Simulation summary

Sr2CdMoS6 (I4/m)
functional: DFT (PBEsol)
density of states within about 0.2 eV of the Fermi level: 0.592 states/eV per atom
spin polarisation near the Fermi level: 41.90 %
largest spin moment on one atom: 0.416 μB

Sr3MnBi2O (P4/nmm)
functional: r2SCAN meta-GGA
density: 6.02 g/cm³
energy above competing phases: 50 meV/atom
cohesive energy: 3.69 eV/atom

HfS2 (P42/mnm)
functional: derived from perturbation theory for the dielectric response (r2SCAN)
largest principal refractive index: 3.22
largest principal Born charge of Hf: 7.53 e

wurtzite lanthanum nitride
functional: DFT (PBE)
volume: 22.1 Å³/atom
expt.: LaN (Fm-3m): volume 18.50 Å³/atom (diffraction)

CoNiSn2 (#123)
functional: r2SCAN meta-GGA
energy of formation: 0.24 eV/atom

TaTeZr (#129)
functional: r2SCAN+rVV10
energy of formation: -0.56 eV/atom

AsBe3Eu3P2 (#189)
functional: r2SCAN meta-GGA
calculated band gap: 0.00 eV

F8HfSn (#15)
functional: r2SCAN+rVV10
calculated band gap: 5.42 eV

O6ScSr2V (#225)
functional: r2SCAN meta-GGA
density: 4.99 g/cm³
energy above competing phases: 66 meV/atom
cohesive energy: 6.18 eV/atom

NiSiTa (#216), at the lattice parameters of HfNiSi
functional: WC
net moment: 0.00 μB/atom

TaRhCoAl (P4mm)
functional: DFT (PBEsol)
density of states within about 0.2 eV of the Fermi level: 0.634 states/eV per atom
mean Fermi velocity: 4.256 10⁵ m/s
shear modulus (Hill average): 104.5 GPa
Young's modulus (Hill average): 271.6 GPa
elastic constant C11: 362.3 GPa
elastic constant C12: 140.4 GPa

Ge2Ni3Y (#191)
functional: r2SCAN meta-GGA
density: 7.71 g/cm³
cohesive energy: 4.84 eV/atom
states at Fermi level: 0.69 per eV per atom